Computed values

Li2TiO3 (Imm2, no. 44) by r2SCAN+U, harmonic → r2SCAN+U top-to-bottom frequency ratio of the first phonon gap (1 if gapless) 1, zero-point energy (r2SCAN+U) 74.0 meV/atom, S_vib (298 K, r2SCAN+U) 87.6 J/(mol K), harmonic volumetric heat capacity at 298 K (r2SCAN+U) 3.53 MJ/(m³·K) [lab value: Li2TiO3 (C2/c): standard entropy 91.74 J/(mol K) (298.15 K, National Bureau of Standards selected value)]
BaMn4Sb12 (Im-3, no. 204) by r2SCAN+rVV10 → energy above the hull (EAH) 55 meV/atom, atomization energy per atom 3.14 eV atom⁻¹, density of states at the Fermi level 0.49 per eV per atom, bare Sommerfeld coefficient 19.5 mJ/(mol K²), volumetric mass density 6.84 g/cm^3, formation energy E_f calculated with spin–orbit coupling (SOC) -0.224 eV atom⁻¹
Cr2Rh3 (I4/mmm) by PBEsol+DMFT → Sommerfeld constant 16.430 mJ/(mol K²)
MgNiGa4 (Cmcm, no. 63) by r2SCAN meta-GGA → energy above the hull (EAH) 41 meV/atom, atomization energy per atom 3.17 eV atom⁻¹, density of states at the Fermi level 0.30 per eV per atom, bare Sommerfeld coefficient 4.26 mJ/(mol K²), volumetric mass density 6.24 g/cm^3
Nb3CoAl3Ge2 (P-62m, no. 189) by r2SCAN meta-GGA → energy above the hull (EAH) 99 meV/atom, atomization energy per atom 5.13 eV atom⁻¹, density of states at the Fermi level 0.28 per eV per atom, bare Sommerfeld coefficient 6.03 mJ/(mol K²), volumetric mass density 6.87 g/cm^3
MoAl (Fd-3m, no. 227) by PBEsol+DMFT → Sommerfeld constant 1.404 mJ/(mol K²)
RbAgCrBr6 (P312) by r2SCAN+U+rVV10 → energy above the hull (EAH) 96 meV/atom, density of states at the Fermi level 0.90 per eV per atom, bare Sommerfeld coefficient 18.99 mJ/(mol K²), volumetric mass density 4.04 g/cm^3
L12 YAl3 (Pm-3m) by r2SCAN meta-GGA → energy above the hull (EAH) 29 meV/atom, atomization energy per atom 4.16 eV atom⁻¹, density of states at the Fermi level 0.27 per eV per atom, bare Sommerfeld coefficient 2.60 mJ/(mol K²), volumetric mass density 3.69 g/cm^3 [lab value: YAl3 (hexagonal, high-temperature): density 3.6 g/cm³]
LaB2C2 (P4/mbm, no. 127) by r2SCAN meta-GGA → phonon entropy S_ph(50 K) 4.5 J/(mol K), phonon entropy S_ph(100 K) 16.5 J/(mol K), phonon entropy S_ph(200 K) 42.5 J/(mol K), phonon entropy S_ph(298 K) 67.0 J/(mol K), phonon entropy S_ph(600 K) 129.0 J/(mol K), phonon entropy S_ph(1000 K) 185.5 J/(mol K)
CTi2 (P-3m1, no. 164) by PBEsol+DMFT → Sommerfeld constant 4.929 mJ/(mol K²)
Fe3Ni6Al (P21/m) by r2SCAN meta-GGA → energy above the hull (EAH) 30 meV/atom, atomization energy per atom 4.75 eV atom⁻¹, density of states at the Fermi level 0.58 per eV per atom, bare Sommerfeld coefficient 13.6 mJ/(mol K²), volumetric mass density 8.13 g/cm^3
UZr5C6 (C2/m, no. 12) by r2SCAN, harmonic → phonon entropy at 298 K calculated with r2SCAN 223 J/(mol K), largest vibrational wavenumber at the Brillouin-zone centre (r2SCAN, LO shift omitted) 626 cm⁻¹, largest-magnitude imaginary frequency in the r2SCAN phonon spectrum (shown as negative, 0 if none) 0 cm⁻¹, minimum optical phonon frequency at q = 0 (r2SCAN, imaginary given as negative) 159 cm⁻¹, mean phonon wavenumber at the r²SCAN level 344 cm⁻¹, r2SCAN-calculated energy of zero-point motion 63.9 meV/atom
Zr2TiPd2In3 (Amm2, no. 38) by PBEsol+DMFT → Sommerfeld constant 25.152 mJ/(mol K²)
Ba2BiMgS5 (Cmc21, no. 36) by r2SCAN+rVV10 → energy above the hull (EAH) 100 meV/atom, atomization energy per atom 4.22 eV atom⁻¹, density of states at the Fermi level 0.51 per eV per atom, bare Sommerfeld coefficient 10.80 mJ/(mol K²), volumetric mass density 4.66 g/cm^3, formation energy E_f calculated with spin–orbit coupling (SOC) -1.490 eV atom⁻¹
Pb2BiI (R-3m) by r2SCAN meta-GGA → minimum optical phonon frequency ω_min at the Γ point (imaginary modes negative) 36.08 cm⁻¹, isotropically averaged linear thermal expansion coefficient (TEC) at room temperature 23.60 ×10⁻⁶ K⁻¹, macroscopic Grüneisen parameter at room temperature 2.021, C_P(T = 300 K) 103.28 J/(mol K), S(298.15 K) 238.72 J/(mol K)
Ti2Fe2Pt2GaAl (P-4m2, no. 115) by r2SCAN meta-GGA → energy above the hull (EAH) 22 meV/atom, atomization energy per atom 5.25 eV atom⁻¹, density of states at the Fermi level 0.32 per eV per atom, bare Sommerfeld coefficient 6.08 mJ/(mol K²), volumetric mass density 10.33 g/cm^3, formation energy E_f calculated with spin–orbit coupling (SOC) -0.689 eV atom⁻¹
Pd3Cu2Au7 (Fmmm, no. 69) by r2SCAN meta-GGA → energy above the hull (EAH) 19 meV/atom, atomization energy per atom 3.76 eV atom⁻¹, density of states at the Fermi level 0.29 per eV per atom, bare Sommerfeld coefficient 8.3 mJ/(mol K²), volumetric mass density 15.86 g/cm^3, formation energy E_f calculated with spin–orbit coupling (SOC) -0.100 eV atom⁻¹
La4Ni2Ag5 (P2/m) by r2SCAN meta-GGA → energy above the hull (EAH) 48 meV/atom, atomization energy per atom 3.83 eV atom⁻¹, density of states at the Fermi level 0.73 per eV per atom, bare Sommerfeld coefficient 18.9 mJ/(mol K²), volumetric mass density 7.68 g/cm^3
Mn2CSb (P63/mmc, no. 194) by PBEsol+DMFT → Sommerfeld constant 40.44 mJ/(mol K²)
MnCoSi4 (P4/mmm, no. 123) by PBEsol+DMFT → Sommerfeld constant 11.016 mJ/(mol K²)
HfZr2NiIr2Al3 (Amm2, no. 38) by r2SCAN meta-GGA → energy above the hull (EAH) 18 meV/atom, atomization energy per atom 6.17 eV atom⁻¹, density of states at the Fermi level 0.42 per eV per atom, bare Sommerfeld coefficient 8.82 mJ/(mol K²), volumetric mass density 9.77 g/cm^3, formation energy E_f calculated with spin–orbit coupling (SOC) -0.906 eV atom⁻¹
3R-CuScO2, element: Cu by harmonic phonons in HSE06 (as a correction to r2SCAN's) → first phononic band gap edge ratio ω_top/ω_bottom from HSE06 (1 when there is no gap) 1.07, HSE06 zero-point energy 62.8 meV/atom, vibrational entropy at 298 K (HSE06) 83.6 J/(mol K), HSE06 harmonic constant-volume heat capacity C_V at 298 K 78.0 J/(mol K), HSE06 Cu-projected mean phonon frequency 161 cm⁻¹, ⟨F⟩_Cu (HSE06) 170 N/m
Sc8GaS4 (I4/m, no. 87) by r2SCAN meta-GGA → energy above the hull (EAH) 110 meV/atom, atomization energy per atom 4.94 eV atom⁻¹, density of states at the Fermi level 0.46 per eV per atom, bare Sommerfeld coefficient 14.2 mJ/(mol K²), volumetric mass density 3.55 g/cm^3
a-Ni-P-Fe-Co (18 at.% P, 17 at.% Fe and 6 at.% Co, balance Ni) by r2SCAN meta-GGA (remark: a learned potential made the glass) → phonon contribution to the entropy at room temperature 3.51 k_B per atom, ZPVE 38.8 meV/atom